compound & symmetry & system & expt. & theory & remark & result \\
\hline
Mg$_{2}$ZnSi & Amm2 & - & - & DFT-r2SCAN & - & Zn 3d partial density of states at the Fermi level per eV per Zn atom 0.007; Si 3p partial density of states at the Fermi level per eV per Si atom 0.45 \\
PdS$_{2}$F & C222$_{1}$ & - & - & DFT-r2SCAN & - & E$_{form}$ -0.7 eV/atom \\
SrRu$_{2}$O$_{8}$ & C2/c & - & - & DFT-r2SCAN & - & average Bader volume per Sr atom 17.8 Å³; average Bader volume per Ru atom 11.2 Å³; average Bader volume per O atom 15.8 Å³ \\
Fr$_{3}$IBr$_{2}$ & P-3m1 & - & - & r²SCAN+rVV10 & - & electron effective mass in the ab plane 0.34 m₀; electron effective mass along the c axis 0.33 m₀ \\
RbKZn2Sb2 & P-3m1 & 121Sb Mössbauer spectrum & - & r²SCAN+rVV10 & - & Sb isomer shift δ (vs. InSb) 1.32 mm/s; quadrupole coupling eQV_zz at the Sb site 5.05 mm/s; main component V$_{zz}$ of the EFG tensor at Sb -11.5 ×10²¹ V/m²; electric field gradient asymmetry η at the antimony nucleus 0.00 \\
RbNbB2O6 & Pmn21 & - & - & DFT-r2SCAN & - & B–O nearest-neighbor distance 1.35 Å; Nb–O nearest-neighbor distance 1.79 Å; Rb–O nearest-neighbor distance 2.98 Å \\
Ag$_{2}$Au$_{5}$Ga & Pbam & - & - & DFT-r2SCAN & - & 400–700 nm absorption cross section per volume of a sphere in water in the small-particle limit 26 μm²/μm³; 700–1350 nm absorption cross section per volume of a sphere in water in the small-particle limit 1.9 μm²/μm³ \\
Na$_{2}$PdPb & C2/m & - & - & DFT-r2SCAN & - & main component V$_{zz}$ of the EFG tensor at Pd -7.30 ×10²¹ V/m²; electric field gradient asymmetry η at the palladium nucleus 0.29; magnitude of the Pd quadrupole coupling constant 117 MHz; highest zero-field quadrupole resonance frequency of the Pd nuclei 34.4 MHz; main component V$_{zz}$ of the EFG tensor at Pb -34.6 ×10²¹ V/m²; electric field gradient asymmetry η at the lead nucleus 0.71 \\
L12 Pd3Pt & Pm-3m & - & - & DFT-r2SCAN & - & G-modulus 61.2 GPa; Young's modulus (Y) 167 GPa; Poisson ratio (ν) 0.36; mass per unit volume 14.2 g cm⁻³; universal anisotropy factor A$_{U}$ 0.95 \\
Ba$_{4}$CuRe$_{2}$O$_{12}$ & C2/m & - & - & r²SCAN with spin–orbit coupling & - & copper orbital moment m$_{orb}$ for the [−0.27 0 1] spin direction 0.032 μB; Cu orbital magnetic moment (spin quantization axis along b) 0.033 μB \\
Pd$_{8}$Sn$_{3}$ & C2/m & - & - & SevenNet-0 (machine-learned potential) & doubtful: it relaxed to a cell whose proportions differ from the given one's by over 8% & G$_{VRH}$ 22.35 GPa; VRH-averaged elastic modulus E 63.62 GPa; Poisson's ratio ν$_{H}$ in the Hill approximation 0.424; v$_{L}$ (polycrystal) 3.940 km s⁻¹; speed of sound (shear waves, polycrystal) 1.435 km s⁻¹; Debye temperature Θ$_{D}$ from the average sound velocity 189.4 K \\
Ti3Se2 & I4/mmm & sheet, 1 layer & - & rVV10 & - & cleavage energy E$_{cl}$ 0.5 J/m2 \\
Rb$_{2}$Li$_{2}$TeSe & Imma & [001] axis strained by +2%, remaining dimensions unchanged & - & DFT-r2SCAN & without LO-TO splitting & top zone-centre optical mode 335 1/cm \\
CaInBr$_{3}$ & - & (010) film, thickness ~14 Å, Li replacing the outermost In atoms & - & DFT (LDA) & - & electron affinity 3.1 eV \\
Ag2InGaTe4 & I-4 & - & AgGa0.5In0.5Te2 (alloy, I-42d): band gap 1.12 eV (film, 295 K, optical absorption edge) & r²SCAN+rVV10 & - & calculated lowest direct energy gap with spin–orbit effects 0.50 eV \\
CuInS2 & Pnma & - & - & DFT-r2SCAN & - & elastic stiffness constant C$_{11}$ 108 GPa; elastic stiffness constant C$_{12}$ 59.6 GPa; elastic stiffness constant C$_{13}$ 52.0 GPa; elastic stiffness constant C$_{22}$ 115 GPa; elastic stiffness constant C$_{23}$ 51.9 GPa; elastic stiffness constant C$_{33}$ 150 GPa \\
HgZnO$_{2}$ & R-3m & - & - & DFT-HSE06 & - & calculated band gap 2.2 eV \\
MgFeGa & P4/nmm & - & - & DFT-r2SCAN & - & Fe 3d partial density of states at the Fermi level per eV per Fe atom 0.93; Ga 4s partial density of states at the Fermi level per eV per Ga atom 0.056; Ga 4p partial density of states at the Fermi level per eV per Ga atom 0.61 \\
GaTa4Te4Se4 & F-43m & - & - & r²SCAN+rVV10 & - & volume magnetization μ$_{0M}$ 0.033 T \\
La$_{2}$MgZn$_{3}$In$_{4}$ & P-4m2 & - & - & DFT-r2SCAN & - & imaginary part of the interband dielectric function at 0.5 eV 36; imaginary part of the interband dielectric function at 0.75 eV 35; imaginary part of the interband dielectric function at 1 eV 33; imaginary part of the interband dielectric function at 1.25 eV 32; imaginary part of the interband dielectric function at 1.5 eV 28; imaginary part of the interband dielectric function at 2 eV 22 \\
FeV(PO$_{4}$)$_{2}$ & P1 & - & - & r²SCAN+U & - & mean Bader charge on iron atoms 1.74 e; mean Bader charge on vanadium atoms 2.24 e; mean Bader charge on phosphorus atoms 3.90 e; mean Bader charge on oxygen atoms -1.47 e \\
Pd12PtSb3 & P4/mmm & - & - & DFT-r2SCAN & - & mean interband ε″ (800–2500 nm) 67 \\
ZrTi$_{2}$Rh & Immm & - & - & DFT-r2SCAN & - & mean atomic volume 17 Å³/atom \\
Sc$_{3}$Zr$_{2}$Sb$_{3}$ & P6$_{3}$/mcm & - & - & r²SCAN+rVV10 & - & bulk modulus B$_{0}$ 96 GPa \\
Ir4In4AlB & C2/m & - & - & N12 & - & density of electronic states g(E) within roughly 0.4 eV on either side of the Fermi level 0.348 states/eV per atom \\
KTlSnSe$_{2}$ & C2/m & - & - & r²SCAN+rVV10 shifted to the HSE06 gap & - & calculated onset energy in excess of the band gap E$_{g}$ 0.24 eV; energy at which direct absorption first reaches 10 per micrometre 2.58 eV; α$_{direct}$ at λ = 589 nm 4.9 per μm; ideal solar cell efficiency η (thickness L = 0.5 μm, direct absorption) 24.5 % \\
HfTi$_{2}$GeO$_{8}$ & Cmmm & - & - & DFT-r2SCAN & - & mass per unit volume 6.165 g cm⁻³; ⟨d$_{NN}$⟩ 1.938 Å; unit-cell parameter a 6.481 Å; lattice constant b 6.547 Å; unit-cell edge length c 6.028 Å; ⟨d⟩ from the Ti site to its 6 NNs 1.967 Å \\
BaCr$_{2}$P$_{2}$ & I4/mmm & - & - & DFT-r2SCAN & - & ρλ along the worst axis 76.3 ×10⁻¹⁶ Ω m² \\
CaHfRh$_{2}$ & P4/mmm & - & - & DFT-r2SCAN & - & Hf–Rh nearest-neighbor distance 2.75 Å; Ca–Rh nearest-neighbor distance 3.05 Å \\
LaGaOS$_{2}$ & Pbcm & holes & - & r²SCAN with spin–orbit coupling & - & S at carrier concentration 1e+18 cm⁻³ and T = 600 K 682 μV K⁻¹; S at carrier concentration 1e+19 cm⁻³ and T = 600 K 484 μV K⁻¹; S at carrier concentration 1e+20 cm⁻³ and T = 600 K 286 μV K⁻¹; S at carrier concentration 1e+21 cm⁻³ and T = 600 K 95 μV K⁻¹ \\
YZnSn$_{2}$ & P4/nmm & - & - & DFT-r2SCAN & - & imaginary part of the interband dielectric function at 3 eV 18; imaginary part of the interband dielectric function at 5 eV 6.7 \\
EuAu$_{3}$In$_{3}$ & Pmmn & - & - & DFT-r2SCAN & - & average Bader volume per Eu atom 21.5 Å³; average Bader volume per Au atom 26.1 Å³; average Bader volume per In atom 20.6 Å³ \\